Ce3ONSe2 (C2/m)
functional: r2SCAN meta-GGA
calculated band gap: 0.10 eV

Mg4AgAu15 (P4/mmm)
functional: r2SCAN meta-GGA
Im ε_inter at ħω = 0.5 eV: 62
Im ε_inter at ħω = 0.75 eV: 30
Im ε_inter at ħω = 1 eV: 13
Im ε_inter at ħω = 1.25 eV: 7.0
Im ε_inter at ħω = 1.5 eV: 4.5
Im ε_inter at ħω = 2 eV: 5.2

BaBiSbSe2 (P4/nmm)
functional: r2SCAN meta-GGA
crystallographic density D_x: 6.52 g cm⁻³
energy relative to competing phases: 176 meV per atom
atomisation energy per atom: 3.33 eV atom⁻¹
DOS at E_F: 0.36 per eV per atom

aluminium arsenide
functional: Boltzmann equation in r²SCAN
proportion of κ_L due to wave-like phonon tunnelling at 300 K (Boltzmann equation, r2SCAN): 0.32 %
κ_ph anisotropy ratio (max/min, 300 K, r2SCAN-BTE): 1.00
κ_lat along the lowest-conductivity axis (T = 300 K, BTE, r²SCAN): 102.14 W/(m K)
mean fractional phonon linewidth at T = 300 K from r²SCAN Boltzmann transport calculations: 0.28 %
orientation-averaged phonon thermal conductivity at 300 K from r²SCAN Boltzmann transport calculations: 102.14 W/(m K)
measured: thermal conductivity 91 W/(m K) (300 K, handbook value)

MnAl2Pd9 (P-3m1)
functional: rVV10
N(E) within ~0.4 eV of E_F: 0.797 states/eV per atom
spin polarization near the Fermi level: 5.74 %
maximum atom-resolved spin moment: 3.758 Bohr magnetons

MgPdIn3 (P21/c)
functional: r2SCAN meta-GGA
Pd quadrupolar coupling magnitude: 28.3 MHz
frequency of the uppermost Pd NQR line: 7.96 MHz

NaTlRhMo2O3(PO4)3 (Pmn21)
functional: r²SCAN+U
largest site-resolved magnetic moment: 0.44 Bohr magnetons
saturation magnetization: 0.00 T
FM stabilisation energy against the most favourable competing order: -70 meV per magnetic atom

AgPd2F6 (C2/m)
functional: r2SCAN meta-GGA
C11: 42.9 GPa
C12: -7.2 GPa
C13: 0.3 GPa
C22: 54.5 GPa
C23: 23.7 GPa
C33: 26.0 GPa

Ba3InN (P-1)
functional: r²SCAN+rVV10
5p-projected electron count per Ba site in the occupied bands: 5.9
DOS-weighted average of E − E_F over occupied Ba 5p states: -13.78 eV
5s-projected electron count per In site in the occupied bands: 1.5
DOS-weighted average of E − E_F over occupied In 5s states: -4.89 eV
5p-projected electron count per In site in the occupied bands: 2.8
DOS-weighted average of E − E_F over occupied In 5p states: -0.80 eV

TiSi2-type RuAl2, (001) plane strained biaxially by -2%
functional: PET-MAD-S 1.6 (machine-learned potential)
lowest zone-center optical phonon frequency (negative if imaginary): 132.7 cm⁻¹

Nb3S2Te4 (P3m1), at 4.5 GPa
functional: MS2
N(E) within ~0.2 eV of E_F: 0.992 states/eV per atom

Zr3Fe2Rh (P4/mmm)
functional: DFT (PBEsol)
average volume per atom: 16.0 Å^3/atom

LaCuO3 (Ama2)
functional: revPBE0
bulk elastic modulus: 121 GPa

film of Sr(001) on CaF2(111)
functional: r²SCAN+rVV10
remark: this method failed a lab check: a work of adhesion's change between two substrates
interfacial cleavage energy: 0.38 J m-2
W_adh (upper limit 2 × metal surface energy): 0.38 J m-2
Young contact angle θ_Y: 95 °

Sn3Sb8 (R-3m)
functional: r²SCAN+rVV10
Re(ε) at 633 nm: -37
imaginary part of the dielectric function at 633 nm: 32

melt-quenched amorphous Si0.62B0.28Ca0.1O0.57N0.79
functional: r²SCAN+rVV10
remark: a learned potential made the glass
ion-clamped dielectric constant: 3.16
zero-frequency dielectric constant: 7.13

BaCuAs (P63/mmc)
functional: r²SCAN+rVV10
Re(ε) at 633 nm: 14
imaginary part of the dielectric function at 633 nm: 15

half-Heusler ZrPdSn
functional: r2SCAN meta-GGA
heat of formation: -0.86 eV atom⁻¹

Sc2SiTe (R-3m)
functional: PBEsol with spin–orbit coupling
ħω_p: 2.9 eV
Fermi-surface rms of the electron group velocity: 0.58 ×10⁶ m/s
spin-summed Fermi-level DOS: 0.20 per eV per atom
electron-phonon coupling strength: 0.13
electron–phonon transport coupling constant λ_tr: 0.14
energy below which phonons contribute 50% of the transport coupling constant λ_tr: 26 meV

tetragonal HfSiS(001)/tetragonal NbGa3(001) stack
functional: r²SCAN+rVV10
work of separation (WoS): 0.77 J m-2
shortest interfacial contact distance: 2.48 Å
contact potential: 0.29 eV

Mg8Zn3Ga2 (Cmmm)
functional: r2SCAN meta-GGA
reflectance (λ = 450 nm): 70 %
reflectance (λ = 550 nm): 69 %
reflectance (λ = 633 nm): 65 %
reflectance (λ = 650 nm): 64 %

RbLi6NpO6 (R-3m)
functional: r²SCAN+U
magnetic moment at the Np site: 1.87 Bohr magnetons
magnetic moment at the O site: -0.04 Bohr magnetons

ZrTa2C3 (P-3m1)
functional: r2SCAN meta-GGA
crystallographic density D_x: 11.58 g cm⁻³
energy relative to competing phases: -1 meV per atom
DOS at E_F: 0.26 per eV per atom

CaSnN2 (R-3m)
functional: r2SCAN meta-GGA
calculated minimum vertical band gap in the presence of SOC: 2.16 eV
measured: band gap 2.3 eV (UV-vis diffuse reflectance)

SrVO(PO4) (C2/c), T = 600 K
functional: r²SCAN+U
κ_L ∥ a (within one 100 nm grain): 2.0 W/(m K)
κ_L along b in a single 100 nm grain: 1.9 W/(m K)
intragrain lattice thermal conductivity along c for a grain size of 100 nm: 2.4 W/(m K)

Ba5Sb3F (I4/mcm), at 300 K
functional: r²SCAN+rVV10
a-axis lattice thermal conductivity: 0.51 W/(m K)
κ_ph ∥ b: 0.51 W/(m K)
κ_lat (c axis): 0.45 W/(m K)

Ti2Co3Ni3 (Pmmm)
functional: r2SCAN meta-GGA
Im ε_inter at ħω = 0.5 eV: 29
Im ε_inter at ħω = 0.75 eV: 24
Im ε_inter at ħω = 1 eV: 26
Im ε_inter at ħω = 1.25 eV: 29
Im ε_inter at ħω = 1.5 eV: 42
Im ε_inter at ħω = 2 eV: 54

yttrium oxyselenide (P-3m1)
functional: r2SCAN meta-GGA
effective hole mass parallel to the ab plane: 0.55 m_0
m_h* (∥ c): 5.2 m_0

La2GeB2O8 (Pbcn)
functional: r2SCAN meta-GGA
C11: 292 GPa
C12: 102 GPa
C13: 89.5 GPa
C22: 216 GPa
C23: 83.0 GPa
C33: 176 GPa

Cu2Au2Ge (C2/m)
functional: r2SCAN meta-GGA
Im ε_inter at ħω = 0.5 eV: 44
Im ε_inter at ħω = 0.75 eV: 34
Im ε_inter at ħω = 1 eV: 32
Im ε_inter at ħω = 1.25 eV: 34
Im ε_inter at ħω = 1.5 eV: 28
Im ε_inter at ħω = 2 eV: 17

Rh2In2Sn (P21/m)
functional: r2SCAN meta-GGA
magnetic moment per atom: 0.00 Bohr magnetons per atom

NiCuIn3 (P3m1), point defect V_In^{×} (next to 3 Cu, 6 In and 2 Ni), relative to the pure elements, supercell of 30 atoms
functional: HSE06 hybrid DFT
remark: doubtful: it includes the strain energy of another functional's geometry
E_f: 1.00 eV